Compound & Symmetry & Case & Method & Remark & Result & experiment \\
\hline
Ag$_{3}$Sn & #194 & - & HSE06 hybrid DFT & - & computed bandgap 0.00 eV & Ag3Sn (Pmmn): band gap 0 eV (a metal, no gap) \\
Ba2Au3Zn5 & Ibam & - & r2SCAN meta-GGA & - & V/N 22.4 Å³/atom & - \\
Ni7SnAs2 & I4/mmm & - & r2SCAN meta-GGA & - & computed band gap in the presence of spin-orbit coupling 0.00 eV & - \\
CuCoHfS$_{4}$ & #74 & - & r2SCAN meta-GGA & has imaginary modes & wavenumber of the most imaginary phonon mode -27 cm⁻¹; high-frequency edge of the phonon DOS 413 cm⁻¹ & - \\
Ca$_{2}$SiO$_{4}$ (dicalcium silicate) & #15 & - & r²SCAN + SOC & - & valence-band spin splitting 0.00 meV; spin-splitting parameter α of the valence band 0.00 eV Å; spin-splitting energy ΔE (CB) 0.00 meV; conduction band spin splitting parameter α$_{c}$ 0.00 eV Å & - \\
BaLa$_{2}$CoS$_{5}$ & #140 & - & r2SCAN meta-GGA & - & V/N 24.1 Å³/atom & volume 23.61 Å³/atom (diffraction) \\
Ti$_{2}$V$_{4}$C$_{3}$P$_{3}$ & #15 & - & r2SCAN meta-GGA & - & ⟨ε$_{2}$^inter⟩ (800–2500 nm) 42 & - \\
Ir$_{3}$Ge$_{2}$Te & #14 & - & DFT-LDA & - & ΔE$_{f}$ -0.22 eV/atom & - \\
CuIn3Sb2S2 & P-4m2 & - & PET-OMAD-S (machine-learned potential) & - & elastic stiffness constant C$_{44}$ 24.34 GPa; Poisson's ratio ν$_{H}$ in the Hill approximation 0.336; aggregate compressional wave velocity V$_{P}$ 3.780 km/s; transverse acoustic velocity v$_{T}$ in polycrystalline form 1.877 km/s; elastic Debye temperature θ$_{D}$ 209.1 K & - \\
La$_{2}$Zn$_{3}$ & #43 & - & r2SCAN meta-GGA & - & ρ × λ (worst axis) 25.8 ×10⁻¹⁶ Ω m² & - \\
K$_{2}$SiGeH$_{6}$ & #6 & - & r2SCAN meta-GGA & - & ΔE$_{f}$ -0.18 eV/atom & - \\
I$\bar{4}$2m Zr$_{3}$GeO$_{8}$(001)/P6$_{3}$mc GaN(10$\bar{1}$0) stack & - & - & r²SCAN+rVV10 & - & interfacial work of separation 1.72 J/m²; minimum atom–atom distance between film and substrate 1.93 Å; dipole potential step across the interface 0.226 eV & - \\
La$_{6}$PtS$_{5}$ & #12 & - & r²SCAN+rVV10 & - & incompressibility 82 GPa & - \\
SrAl$_{2}$As$_{2}$ & #194 & neutral Al vacancy (V$_{Al}$), simulation box of 40 atoms & DFT-LDA & doubtful & total spin magnetic moment of the cell 0.004 μB; largest local magnetic moment (spin contribution) 0.000 μB & - \\
MgRuO$_{4}$ & #30 & (011) surface plane, O-terminated, with Ru beneath & r2SCAN meta-GGA & - & work function φ 6.37 eV & - \\
interstitially incorporated H at the SiO$_{2}$/Si(111) boundary, abrupt interface structure & - & 1.95 x 10^14 cm^-2 & HSE06 hybrid DFT & another sort of site lies lower; energies inside the oxide are probably several eV too high; an idealized interface; this method failed its lab check & energy of an interstitial in bulk Si relative to the main interface site 0.37 eV; energy difference, interfacial interstitial minus principal interface site 0.00 eV; interfacial substitutional (O site) energy offset from the main interface site -0.68 eV; energy of an interstitial in bulk SiO$_{2}$ relative to the main interface site 0.94 eV & - \\
Al2SiTe & I-42d & interstitial Si & r²SCAN+rVV10 with HSE06 band edges & - & free-to-bound emission linewidth at 300 K (electron capture in charge state +2) 0.31 eV & - \\
Ti$_{2}$Co & #139 & pressurized to 2 GPa & r2SCAN meta-GGA & - & minimum optical phonon frequency ω$_{min}$ at the Γ point (imaginary modes negative) 215.1 cm⁻¹ & - \\
Ba$_{2}$Pd$_{3}$AgSb$_{4}$ & #115 & neutral Pd vacancy (V$_{Pd}$) (4-fold site), 30-atom cell, chemical potentials of the pure elements & optB88-vdW & doubtful: it includes the strain energy of another functional's geometry & formation enthalpy 1.11 eV & - \\
pyrite-type MgSe$_{2}$ & #205 & at T = 300 K & r2SCAN meta-GGA & - & lattice thermal conductivity (k$_{L}$) 6.4 W m⁻¹ K⁻¹; isotopically pure lattice thermal conductivity 6.9 W m⁻¹ K⁻¹; phonon thermal conductivity κ$_{ph}$ in grains of size 100 nm 4.5 W m⁻¹ K⁻¹; lattice component of thermal diffusivity 3.7 mm²/s; C$_{V}$ 1.72 MJ/(m³ K); heat-capacity-weighted relative anharmonic linewidth (% of phonon frequency) 1.3 & - \\
CsKNiC$_{4}$N$_{4}$ & #15 & - & PBEsol+DMFT & - & largest paramagnetic-state d-shell local moment at long times 0.027 μB; maximum equal-time d-shell moment 0.916 μB & - \\
Cs$_{4}$MgCdGe$_{2}$ & #12 & fixed Cs$_{4}$MgCdPb$_{2}$ cell & PBEsol0 & - & computed bandgap 0.80 eV & - \\
P6$_{3}$/mmc Ti(10$\bar{1}$1) deposited on P4mm BaTiO$_{3}$(100) & - & - & r²SCAN+rVV10 with HSE06 band edges & this method failed a lab check: a barrier's change between two metals on one substrate & electron barrier height 0.0365 eV; hole barrier height 3.25 eV & - \\
Ba$_{6}$Nb$_{5}$S$_{17}$ & #1 & - & r²SCAN+rVV10 shifted to the HSE06 gap & - & static index of refraction (electronic only) 3.53; electronic dielectric constant 12.5; n(589 nm) 3.33; long-wavelength birefringence 1.132; birefringence Δn at 589 nm 0.965; photon energy hν at the 1 per micron onset of direct absorption 0.63 eV & - \\